DFT results

Hf2Te3 (space group P-4m2, No. 115), (102) face / rev-vdW-DF2 / surface energy per unit area 0.41 J m⁻²
Mo5B2P (space group I4/mcm, No. 140) / r2SCAN (remark: metallic, and in good metals electrons carry most of the heat) / electronic thermal conductivity κe at 300 K estimated using the Wiedemann-Franz law 15 W/m·K / B/G 2.22 / longitudinal elastic wave velocity (vl) 7.21 km/s / transverse wave speed cT 3.83 km/s / vm 4.28 km/s / Debye temperature 551 K / minimum lattice thermal conductivity 1.5 W/m·K [experiment: Debye temperature = 501 K (tetragonal Cr5B3 type, ceramic, calorimetric, heat capacity)]
TlGaCr2O8 (space group P-3m1) / r2SCAN / number of electrons in occupied 6s states per Tl atom 1.9 / occupied Tl 6s band center relative to the valence band maximum -1.68 eV / number of electrons in occupied 6p states per Tl atom 0.4 / occupied Tl 6p band center relative to the valence band maximum -2.76 eV / number of electrons in occupied 4s states per Ga atom 0.4 / occupied Ga 4s band center relative to the valence band maximum -6.64 eV
Li2NpPuN4 (space group I-4m2, No. 119) / r2SCAN / mean Bader atomic volume of lithium 3.5 Å3 / mean Bader atomic volume of neptunium 15.2 Å3 / mean Bader atomic volume of plutonium 17.0 Å3 / mean Bader atomic volume of nitrogen 16.2 Å3